{"compound": "Na3Mn2US6", "space_group": "C2/m", "method": "DFT (r2SCAN)", "E_hull [meV per atom]": 0.0, "cohesive energy (E_coh) [eV per atom]": 4.18, "density [g/cm3]": 4.12, "formation energy with SOC [eV per atom]": -1.452}
{"compound": "BaMoO3", "space_group": "C2221", "method": "DFT (r2SCAN)", "Neel temperature [K]": 243, "mean-field transition temperature TMF [K]": 348, "bandwidth of spin-wave excitations [meV]": 203, "maximum spin-wave velocity [km s⁻¹]": 58}
{"compound": "(20-21) SrCo2In9 surface", "space_group": "P6/mmm", "system": "spin polarisation off", "method": "DFT (PBEsol)", "γ_surf [J/m^2]": 0.8}
{"compound": "Cu2ZnSnSe3S", "space_group": "P1", "system": "Mg substituting for Cu, on the 1a site, fractional coordinates 0, 0, 0", "method": "hybrid DFT (HSE06)", "(+1/0) thermodynamic transition level above the valence band edge [eV]": 0.91, "(+1/0) thermodynamic transition level below the conduction band edge [eV]": 0.00}
{"compound": "LaMoO4F (lanthanum fluoride molybdate)", "space_group": "P21/c", "method": "r²SCAN shifted to the HSE06 gap", "long-wavelength refractive index": 1.91, "electronic dielectric constant": 3.65, "optical constant n at 589 nm": 1.95, "long-wavelength birefringence": 0.048, "refractive-index anisotropy at 589 nm": 0.052, "Abbe no.": 32}
{"compound": "Ti2Al", "space_group": "P63/mmc", "method": "DFT (LDA)", "formation energy [eV per atom]": -0.3}
{"compound": "ZrNb3C4", "space_group": "Cmmm", "method": "PBEsol+DMFT", "computed band gap [eV]": 0.0}
{"compound": "Ca2SnBi5", "space_group": "Cmmm", "method": "r²SCAN+rVV10", "average Ca Bader charge [e]": 1.37, "average Sn Bader charge [e]": -0.31, "average Bi Bader charge [e]": -0.48}
{"compound": "V2O3F3", "space_group": "P1", "method": "r²SCAN+U", "E_hull [meV per atom]": 35, "density [g/cm3]": 3.43}
{"compound": "CsLa2CuSe3S", "space_group": "Cmcm", "method": "r²SCAN+rVV10", "energy separation ΔE to the next valence band [eV]": 0.00}
{"compound": "C14H12INTe", "space_group": "P-1", "method": "r²SCAN+rVV10", "average C Bader charge [e]": 0.02, "average H Bader charge [e]": 0.06, "average N Bader charge [e]": -1.37, "average Te Bader charge [e]": 0.81, "average I Bader charge [e]": -0.49}
{"compound": "LiBeP", "space_group": "P4/nmm", "system": "at 300 K", "method": "DFT (r2SCAN)", "upper cut-off frequency enclosing 50% of the integrated spectral thermal conductivity κ(ω) [1/cm]": 146, "upper cut-off frequency enclosing 90% of the integrated spectral thermal conductivity κ(ω) [1/cm]": 260}
{"compound": "TiTa2B2", "space_group": "P4/mbm", "method": "DFT (r2SCAN)", "real part of the relative permittivity at 633 nm": 7.5, "dielectric loss factor ε″ at 633 nm wavelength": 22}
{"compound": "FeNi2", "space_group": "Immm", "method": "DFT (r2SCAN)", "minimum Ni–Ni interatomic distance [Å]": 2.47, "minimum Fe–Ni interatomic distance [Å]": 2.48}
{"compound": "RbBiS2", "space_group": "R-3m", "method": "r²SCAN+rVV10", "magnetization M [μ_B/atom]": 0.0}
{"compound": "LiPuO3", "space_group": "Pnma", "method": "DFT (r2SCAN)", "cell volume per atom [A^3/atom]": 13}
{"compound": "KGeAs", "space_group": "P3m1", "method": "PET-OMat-S (machine-learned potential)", "Voigt–Reuss–Hill shear modulus [GPa]": 17.09, "VRH-averaged elastic modulus E [GPa]": 42.70, "C11 [GPa]": 58.55, "C12 [GPa]": 16.34, "C13 [GPa]": 14.99, "C33 [GPa]": 47.55}
{"compound": "Tb2ErN3", "space_group": "P-3m1", "method": "r²SCAN shifted to the HSE06 gap", "remark": "4f levels left out", "computed onset–gap separation (E_onset − E_gap) [eV]": 0.42, "photon energy hν at the 10 per micron onset of direct absorption [eV]": 1.32, "optical absorption coefficient for vertical transitions at a wavelength of 589 nm [per μm]": 22, "ideal solar conversion efficiency of a 0.5 micron thick PV cell without phonon-assisted absorption [%]": 18.7}
{"compound": "interface between Pd(001) and TiSi2(010) (C49 type)", "method": "r²SCAN+rVV10", "vertical distance across the interface [Å]": 1.19}
{"compound": "Sc4TiZn5", "space_group": "P4/mmm", "method": "DFT (r2SCAN)", "average Bader volume per Sc atom [Å^3]": 12.2, "average Bader volume per Ti atom [Å^3]": 13.0, "average Bader volume per Zn atom [Å^3]": 23.3}
{"compound": "amorphous SiO2", "system": "Ge substituting for Si", "method": "hybrid DFT (HSE06)", "remark": "this method failed its lab check; a learned potential made the glass; HSE06 spreads holes too much in silica; often metastable", "site-to-site standard deviation of the ε(+1/0) transition level relative to the valence band maximum [eV]": 0.19}
{"compound": "BaEuPBr", "space_group": "R3m", "method": "r²SCAN+rVV10", "magnetization M [μ_B/atom]": 1.8}
{"compound": "Ti4AgGa5", "space_group": "P4/mmm", "method": "DFT (r2SCAN)", "formation energy [eV per atom]": -0.4}
{"compound": "SiF4 (silicon tetrafluoride)", "space_group": "I4/mmm", "method": "optB86b-vdW", "cell volume per atom [A^3/atom]": 11, "experiment": "SiF4 (I-43m): volume 15.83 Å³/atom (diffraction)"}
{"compound": "Mg3GeN", "space_group": "Pm-3m", "method": "DFT (r2SCAN)", "average Bader volume per Mg atom [Å^3]": 5.7, "average Bader volume per Ge atom [Å^3]": 39.3, "average Bader volume per N atom [Å^3]": 19.8}
{"compound": "KPuO(AsO4)", "space_group": "C2/c", "method": "r²SCAN+U", "minimum As–O interatomic distance [Å]": 1.69, "minimum Pu–O interatomic distance [Å]": 2.09, "minimum K–O interatomic distance [Å]": 2.60}
{"compound": "(NH4)2S", "space_group": "Fm-3m", "method": "r²SCAN+rVV10", "n-type DOS effective mass [m_0]": 0.40, "NC (300 K) [cm⁻³]": 6.4e+18, "energy offset of the second conduction band from the first [eV]": 3.79, "mh [m_0]": 3.9, "density of states effective mass of holes [m_0]": 16, "effective DOS Nv (T = 300 K) [cm⁻³]": 1.5e+21}
{"compound": "SrSeO3 (strontium selenite)", "space_group": "P21/m", "method": "DFT (r2SCAN)", "C44 [GPa]": 16.5, "C55 [GPa]": 30.9, "C66 [GPa]": 39.9, "C15 [GPa]": 8.8, "C25 [GPa]": 6.8, "C35 [GPa]": 16.5}
{"compound": "Sc4Pt2AuZn", "space_group": "R-3m", "method": "DFT (r2SCAN)", "shear elastic modulus [GPa]": 40.8, "elastic modulus [GPa]": 110, "Poisson's ratio": 0.35, "density [g/cm3]": 9.44, "bulk modulus of elasticity [GPa]": 121, "AU": 0.31}
{"compound": "TiP2Se6", "space_group": "Fdd2", "method": "r²SCAN+rVV10", "incompressibility [GPa]": 13}
{"compound": "(010) Mn3Co3Ga2 surface", "space_group": "Pmmm", "system": "top layer Mn3Co, then Co2Ga2", "method": "DFT (r2SCAN)", "work function [eV]": 4.1}
{"compound": "TlTaS3", "space_group": "Pnma", "system": "S on Tl's site, in the growth that favours it most", "method": "r²SCAN with HSE06 band edges", "remark": "further charges may be stable", "energy of formation for net charge +3 with the electron chemical potential at the VBM [eV]": -0.86, "energy of formation for net charge +2 with the electron chemical potential at the VBM [eV]": -0.54, "energy of formation for net charge +1 with the electron chemical potential at the VBM [eV]": -0.12}